Crystal & Symmetry & Case & Method & Remark & Result & expt. \\
\hline
trigonal In$_3$PBi$_2$ & P3m1, trigonal & - & PBEsol & - & wavenumber of the lowest-lying optical phonon at the Brillouin zone centre (negative if imaginary) 20.75 cm-1 & - \\
cubic In$_7$GeIrO$_8$ & F-43m, cubic & - & HSE06 & - & theoretical energy gap 1.39 eV & - \\
tetragonal Sc$_2$HfInC & P4/mmm, tetragonal & +1.5% strain applied along the [110] axis & r²SCAN & - & electronic density of states near the Fermi level (within about 0.2 eV) 0.395 states/eV per atom; strain energy 2.682 meV atom⁻¹; uniaxial normal stress (compression negative) 3.054 GPa & - \\
monoclinic Am$_2$OI$_3$ & C2/m, monoclinic & - & r2SCAN+rVV10 & - & density of states at the Fermi energy 0.71 per eV per atom & - \\
monoclinic CsRbNaF3 & P2_1/m & - & r2SCAN shifted to the HSE06 gap & - & long-wavelength refractive index 1.46; high-frequency dielectric constant ε$_∞$ 2.14; real part of the complex refractive index at 589 nm 1.47; birefringence Δn at long wavelengths 0.007; Δn(589 nm) 0.007; ν$_d$ 82 & - \\
tetragonal ScAgSn$_2$ & P4/mmm, tetragonal & - & r²SCAN & metallic, and in good metals electrons carry most of the heat & bulk-to-shear modulus ratio 3.79; longitudinal sound velocity v$_L$ 3.70 km s⁻¹; v$_t$ 1.63 km s⁻¹; Debye-averaged speed of sound 1.84 km s⁻¹; Debye temperature T$_D$ 197 K; κ$_L$,min 0.50 W m-1 K-1 & - \\
AuCu7 & Fm-3m & - & r2SCAN+rVV10 & - & volume 12.2 Å³ per atom & - \\
trigonal Ti$_2$Al$_2$C & P-3m1, trigonal & - & r2SCAN+D4 & - & magnetic moment per atom 0.00 μB/atom & - \\
Ta3W2Mo & P4/mmm & - & r²SCAN & - & E$_{form}$ -0.13 eV per atom & - \\
rhombohedral LiCa$_2$IO$_6$ & R-3, rhombohedral & - & r²SCAN & - & volume 11.6 Å³ per atom & - \\
monoclinic Co$_5$Mn$_3$O$_{16}$ & Cm, monoclinic & - & r2SCAN+U & - & average Bader charge of Co 1.68 e; average Bader charge of Mn 2.00 e; average Bader charge of O -0.90 e & - \\
monoclinic SrCaMoO$_5$ & P2$_1$/c, monoclinic & - & r²SCAN & - & volume 13.2 Å³ per atom & - \\
rhombohedral Ba$_3$YScS$_6$ & R-3c, rhombohedral & at T = 600 K & r2SCAN+rVV10 & - & wavenumber below which vibrational modes carry 50% of the heat current 41 cm-1; wavenumber below which vibrational modes carry 90% of the heat current 183 cm-1 & - \\
tetragonal CaWO$_4$ (calcium wolframate) & I4$_1$/a, tetragonal & - & MS2 & - & elastic modulus C$_{33}$ 129 GPa; elastic modulus C$_{44}$ 31.5 GPa; elastic modulus C$_{66}$ 38.6 GPa & C33 128 GPa (single crystal, 293 K), C44 35.2 GPa (1.5 K, ultrasound velocities), C66 40.7 GPa (scheelite, single crystal, 298 K) \\
La2Pt4GaAl3 & P-4m2 & - & r²SCAN & elastically unstable & elastic modulus c$_{11}$ 162 GPa; elastic modulus c$_{12}$ 87.2 GPa; elastic modulus c$_{13}$ 119 GPa; elastic modulus c$_{33}$ 157 GPa; elastic modulus c$_{44}$ 40.6 GPa; elastic modulus c$_{66}$ -11.4 GPa & - \\
triclinic C$_{22}$H$_{24}$CuN$_{14}$O$_6$ & P-1, triclinic & - & r2SCAN+rVV10 & - & average Bader charge of Cu 1.17 e; average Bader charge of C 0.72 e; average Bader charge of O -1.25 e; average Bader charge of N -1.03 e; average Bader charge of H 0.21 e & - \\
orthorhombic K$_4$Cu$_2$AsSb & Amm2, orthorhombic & -3% strain applied along the [100] axis & HSE06 & - & electron effective mass 0.32 m_0 & - \\
hexagonal W$_2$TiS$_6$ & P-6m2, hexagonal & - & LAK & - & electronic density of states near the Fermi level (within about 0.2 eV) 0.182 states/eV per atom & - \\
orthorhombic LuNiGa$_4$ & Cmcm, orthorhombic & - & r²SCAN & - & lutetium electric field gradient (V$_{zz}$) 12.4 ×10²¹ V/m²; Lu-site field-gradient asymmetry parameter 0.33; abs(C$_Q$) for Lu 1043 MHz; highest nuclear quadrupole resonance frequency of lutetium 221 MHz; nickel electric field gradient (V$_{zz}$) -1.70 ×10²¹ V/m²; Ni-site field-gradient asymmetry parameter 0.48 & - \\
tetragonal ordered TaW$_{0.8}$Mo$_{0.2}$ & P4/mmm, tetragonal & -3% strain applied along the [110] axis & HSE06 & doubtful & strain energy 8.521 meV atom⁻¹ & - \\
cubic BaSrMgMoO$_6$ & F-43m, cubic & - & r²SCAN & - & E$_{form}$ -2.89 eV per atom & - \\
Rh4Zn3Ga & I4/mmm & - & r²SCAN & - & rigidity modulus 91.6 GPa; elastic modulus (E) 239 GPa; Poisson ratio 0.30; crystal density 10.6 g/cm3; hydrostatic bulk modulus 202 GPa; A^U 0.32 & - \\
monoclinic Cu$_2$Sn$_2$Te$_3$ & P2$_1$/c, monoclinic & at 2 GPa & TM & - & electronic density of states near the Fermi level (within about 0.4 eV) 0.306 states/eV per atom & - \\
AgInSe$_2$(110)/CdGeAs$_2$(110) interface & - & - & r2SCAN+rVV10 & - & interfacial work of separation 1.12 J m-2; smallest atom-to-atom distance between the two slabs 2.44 Å; interfacial dipole 0.30 eV & - \\
La2Co2GeSi & P4mm & - & r²SCAN & - & elastic modulus C$_{13}$ 37.70 GPa; elastic modulus C$_{33}$ 52.82 GPa; elastic modulus C$_{44}$ 21.59 GPa; maximum site-projected spin moment 0.758 μ_B; Voigt-Reuss-Hill Poisson ratio ν$_{VRH}$ 0.256; v$_L$ (polycrystal) 3.764 km s⁻¹ & - \\
monoclinic Gd$_2$NF$_3$ & C2/m, monoclinic & - & r²SCAN & - & splitting between the top valence band and the next same-spin band 0.00 eV & - \\
tetragonal RuPtGa$_2$ & P4/mmm, tetragonal & - & r²SCAN & - & volume 14.0 Å³ per atom & - \\
monoclinic Rb$_2$(NH$_3$)$_2$C$_2$ & C2/m, monoclinic & - & r²SCAN & - & Rb a-axis RMS displacement at 298 K 0.199 Å; rms displacement u$_{rms}$ of Rb along [010] at T = 298 K 0.159 Å; rms vibrational amplitude of rubidium in the c direction at 298 K 0.163 Å; C a-axis RMS displacement at 298 K 0.195 Å; rms displacement u$_{rms}$ of C along [010] at T = 298 K 0.172 Å; rms vibrational amplitude of carbon in the c direction at 298 K 0.167 Å & - \\
BaP2O4H4 & Ccce & neutral O vacancy, 44-atom cell, from the pure elements & BEEF-vdW & doubtful: it includes the strain energy of another functional's geometry & formation energy 4.20 eV & - \\
Zn3Al2Se6 & R3 & - & r²SCAN & - & phonon cutoff frequency 385 cm-1; highest LO phonon frequency at Γ 382 cm-1; arithmetic mean of the phonon frequencies 179 cm-1; Debye temperature from the first moment of the phonon density of states 343 K; largest phonon band gap 78 cm-1; vibrational energy at 0 K 33.3 meV atom⁻¹ & - \\
R-3 CaSnO3(01-12) on Pmc21 AlInN2(100) [wurtzite (11-20)], fit 2 & - & - & r2SCAN+rVV10 & - & interfacial work of separation 2.88 J m-2; shortest nearest-neighbour distance across the interface 1.80 Å; interfacial dipole -1.92 eV & - \\
monoclinic BaYInO$_4$ & P2$_1$/c, monoclinic & - & r²SCAN & - & first-neighbor distance r(In–O) 2.10 Å; first-neighbor distance r(Y–O) 2.18 Å; first-neighbor distance r(Ba–O) 2.64 Å & - \\